Computed values

r2SCAN run on Ag3InF6 (space group R-3c) finished: fluorine 2p occupation number per atom = 5.6, normalized first moment of the occupied F 2p projected density of states about the VBM = -3.89 eV
r2SCAN+rVV10 run on PtCoO2 (01-12)/BaZrO3 (110) junction (remark: this method failed a lab check: work of separation) finished: ideal work of separation (W_sep) = 1.71 J/m2
r2SCAN run on Al1 Nb2 Ni3 (space group No. 194) finished: bulk modulus B = 197 GPa
r2SCAN run on C2 La1 Pa1 (space group No. 166) finished: bulk modulus B = 132 GPa
r2SCAN run on In1 K6 O4 (space group No. 186) finished: ε″ (interband, 0.5 eV) = 0.23, ε″ (interband, 0.75 eV) = 13, ε″ (interband, 1 eV) = 8.9, ε″ (interband, 1.25 eV) = 2.6, ε″ (interband, 1.5 eV) = 0.81, ε″ (interband, 2 eV) = 0.27
HSE06 run on Fe1 K3 O4 (space group No. 62) finished: magnitude of the largest Fe magnetic moment within atomic spheres = 2.28 μ_B, magnitude of the largest O magnetic moment within atomic spheres = 0.15 μ_B
vdW-DF2 run on Al5 Co2 Nb1 (space group No. 139) finished: calculated band gap Eg = 0.00 eV
r2SCAN run on Sr2ZnIn3 (space group Cm) finished: heat of formation = -0.53 eV per atom
r2SCAN with HSE06 band edges run on In4 O12 Sn3 (space group No. 1), indium-on-tin antisite, Wyck. 1a, frac. coords. 0.26 0.08 0.54 finished: zero-phonon line energy E_ZPL for capture of an electron by the defect with charge 0 = 1.81 eV, relaxation energy for electron capture in charge state 0 = 1.05 eV, avg. phonon energy (e⁻ capture at q = 0) = 47 meV, lower limit of the Huang-Rhys parameter for electron capture at q = 0 = 22.3, classical barrier height Eb for radiationless electron capture at defect charge 0 = 0.14 eV, emission peak energy for radiative electron capture in charge state 0 = 0.76 eV
r2SCAN+rVV10 run on P-3m1 HfS2(0001) on P212121 BaGeO3(001) finished: ideal work of separation (W_sep) = 0.290 J/m2, shortest nearest-neighbour distance across the interface = 3.00 Å, interface dipole (ID) = 0.256 eV
r2SCAN run on ilmenite-type LiAsO3 finished: r²SCAN bandgap excluding SOC = 4.60 eV
r2SCAN run on La2MnRh4As3 (space group P-4m2) finished: total magnetic moment per atom = 0.00 μB/atom
r2SCAN run on Mn1 Nb1 Se4 V1 (space group No. 8), (100) facet, a half layer of Mn termination above Se, Se and V finished: work function = 3.56 eV
HSE06 run on Fe1 La1 O3 (space group No. 74) (remark: doubtful) finished: mean atomic volume = 12.2 Å3/atom; vs experiment: Fe1 La1 O3 (Pnma): volume = 12.14 Å³/atom (275 K, diffraction)
r2SCAN run on α-BaZn2As2 finished: phonon-induced slope of Eg(T) at 300 K without thermal expansion = -0.10 meV/K, band gap ZPR at fixed lattice parameters = -31 meV, constant-volume vibrational band-gap renormalisation at 300 K = -50 meV
r2SCAN run on Co1 Er1 Sn1 (space group No. 62) finished: single-crystal elastic constant C44 = 57.7 GPa, single-crystal elastic constant C55 = 56.5 GPa, single-crystal elastic constant C66 = 56.2 GPa
r2SCAN run on Ag1 P1 S3 (space group No. 12) finished: optical permittivity ε_opt = 5.71, ionic part of the relative permittivity = 2.69, real part of the refractive index = 2.39, Δn = 0.315, optical reflectivity at photon energies below Eg = 0.168, electronic polarizability = 16.2 Å³ per formula unit
r2SCAN with HSE06 band edges run on β-BaZrF6, fluorine vacancy, Wyckoff 16o, x = 0.19, y = 0.13, z = 0.75, most favourable growth conditions for forming this defect finished: E_form at the VBM (q = +1) = -6.28 eV, E_form at the VBM (q = 0) = 1.42 eV, E_form at the VBM (q = -1) = 9.79 eV
OFR2 run on Ag3 Cu1 La1 Si2 (space group No. 38) finished: electronic density of states near the Fermi level (within about 0.2 eV) = 0.339 states/eV per atom
r2SCAN run on Cu2 Rh1 Sn1 (space group No. 123) finished: heat of formation = -0.15 eV per atom
r2SCAN+rVV10 run on Hg0.733Ti0.267Se (space group No. 216), chemically disordered alloy (remark: The cell didn't keep the structure that is given, since its atoms moved up to 1.5 Å from their sites, so its values are those of a distorted form) finished: mixing enthalpy = -26.7 meV/atom, Ω (regular solution model) = -0.274 eV per shared site, total spin moment per atom = 0.18 μB/atom, density ρ = 7.14 g/cm3, relative volume deviation from Vegard's law = -0.8 %
r2SCAN+rVV10 run on Be2(BO3)(OH)·H2O (space group P1) finished: single-crystal elastic constant C24 = -7.2 GPa, single-crystal elastic constant C25 = -1.4 GPa, single-crystal elastic constant C26 = 0.3 GPa, single-crystal elastic constant C34 = 7.2 GPa, single-crystal elastic constant C35 = -2.3 GPa, single-crystal elastic constant C36 = -1.5 GPa
r2SCAN run on Ca1 Sn2 Sr1 Zn2 (space group No. 164) (remark: metallic, and in good metals electrons carry most of the heat) finished: B/G = 1.28, longitudinal sound velocity = 4.20 km/s, shear sound velocity = 2.60 km/s, average elastic wave velocity vm = 2.87 km/s, Debye temperature θD = 286 K, minimal lattice thermal conductivity (k_min) = 0.59 W m-1 K-1
PBEsol run on Co2 Ni1 Ru3 Ti1 W1 (space group No. 24) finished: electronic density of states near the Fermi level (within about 0.4 eV) = 0.987 states/eV per atom
PBEsol run on Cd1 Mg2 S4 Zn1 (space group No. 111) finished: average high-frequency dielectric constant = 5.051, long-wavelength refractive index n∞ averaged over polarisation directions = 2.248, optical anisotropy Δn (ne − no) = -0.033
r2SCAN run on Au1 Ca2 Rh3 Sn4 (space group No. 115) finished: density of states at the Fermi energy including spin-orbit interaction = 0.58 per eV per atom
r2SCAN run on Bi3 Sc4 Se1 (space group No. 65) finished: λep = 0.24, Σλ_ν/λ for the three lowest phonon branches (ν = 1–3) = 9 %, Tc = 0.00 K, anisotropic superconducting transition temperature = 0.00 K, phonon-enhanced Sommerfeld coefficient = 8.0 mJ/(K² mol of formula units), spin-summed Fermi-level DOS = 0.34 per eV per atom
r2SCAN run on Ba1 O6 Se2 Zn1 (space group No. 14) finished: bulk modulus B = 31 GPa
HSE06 run on In1 Pt3 (space group No. 65) finished: heat of formation = -0.43 eV per atom
MACE-MPA-0 (machine-learned potential) run on CsNa2SbSe4 (space group I-42m) finished: bulk modulus B = 16 GPa
HSE06 run on Al3 Ga2 In1 P6 (space group No. 156), neutral gallium-on-phosphorus antisite (next to 4 Ga), cell size N_atoms = 48 finished: calculated E_gap (HOMO-LUMO) = 0.000 eV
SevenNet-l3i5 (machine-learned potential) run on Cu2 Lu1 O2 Sc1 Se2 (space group No. 99), external pressure of 5 GPa finished: mean atomic volume = 14.8 Å3/atom